Sodium has an atomic electron affinity of 0.55 eV. Magnesium has no positive atomic electron affinity: its atomic anion is unbound. The atomic electron affinity of aluminum is 0.43 eV. The element silicon has an atomic electron affinity of 1.39 eV.